{"compound": "CsTaCl6", "space_group": "P312", "method": "DFT-HSE06", "theoretical E_gap [eV]": 4.20}
{"compound": "K3AuGe4", "space_group": "Pmmn", "method": "DFT-HSE06", "theoretical E_gap [eV]": 1.21}
{"compound": "CaF2", "space_group": "#62", "method": "DFT-HSE06", "theoretical E_gap [eV]": 10.02, "observed": "CaF2 (Fm-3m): band gap 12.0 eV (298 K)"}
{"compound": "AlAgNa2P2", "space_group": "#72", "method": "DFT-HSE06", "theoretical E_gap [eV]": 1.77}
{"compound": "rock-salt CaSe", "method": "GW (G0W0@PBE)", "theoretical E_gap [eV]": 3.58, "observed": "band gap 3.85 eV (NaCl structure, 2 K, indirect, X-Gamma)"}
{"compound": "CSi9", "space_group": "#8", "method": "GFN1-xTB (tight binding)", "theoretical E_gap [eV]": 0.19}
{"compound": "costibite CoSbS", "space_group": "#31", "method": "DFT-HSE06", "theoretical E_gap [eV]": 0.61, "observed": "CoSbS (Pbca): band gap 0.62 eV (single crystal, 10 K, absorption edge in optical conductivity)"}
{"compound": "zinc-blende ZnSe", "method": "WC", "theoretical E_gap [eV]": 1.21, "observed": "band gap 2.7 eV (bulk)"}